With B3PW91, we obtain for hexagonal diamond Si (P63/mmc) a calculated direct band gap of 2.261 eV. In experiments on Si (Fd-3m), the smallest direct gap is 3.4 eV (298 K, at Γ).

With DFT (PBE), we obtain for Na3As-type Li3P a hole eff. mass (directional harmonic avg.) of 0.641 m_0.

With DFT (r2SCAN), we obtain for PdCuZn2 (Fm-3m, #225) a net magnetic moment μ of 0.0 μB/atom.

With r2SCAN+D4, we obtain for Bi2S3 (R-3m) an E_f of -0.4 eV/atom. As measured, Bi2S3 (Pnma) has a formation enthalpy of -143 kJ/mol, or -0.296 eV/atom (298 K).

With DFT (PBE), we obtain for Sc3PbN (Pm-3m, #221) a density of 6.53 g/cm³, an atomisation energy per atom of 5.16 eV/atom and a D(EF) of 0.68 per eV per atom.

Calculations on Cs2LiAlF6 (R-3m) with DFT (r2SCAN) yield a calculated band gap Eg of 8.2 eV.

Calculations on Na2PtH4 (I4/mmm, #139) (ε_biax = +1% in the (001) plane) with DFT (PBEsol) yield a lattice parameter a of 5.244 Å, a lattice parameter c of 6.608 Å, a density of 4.480 g/cm³, a mean nearest-neighbour distance of 1.890 Å, a min. Na–1NN distance of 2.492 Å and a distance from sodium to the furthest atom in its first coordination sphere of 2.492 Å. Experimentally, unstrained Na2PtH4 (I4/mmm) has a = 5.27, c = 6.8 Å (diffraction).

With hybrid DFT (HSE06), we obtain for YGaSb2O8 (P2/c) an average volume per atom of 11 Å³/atom.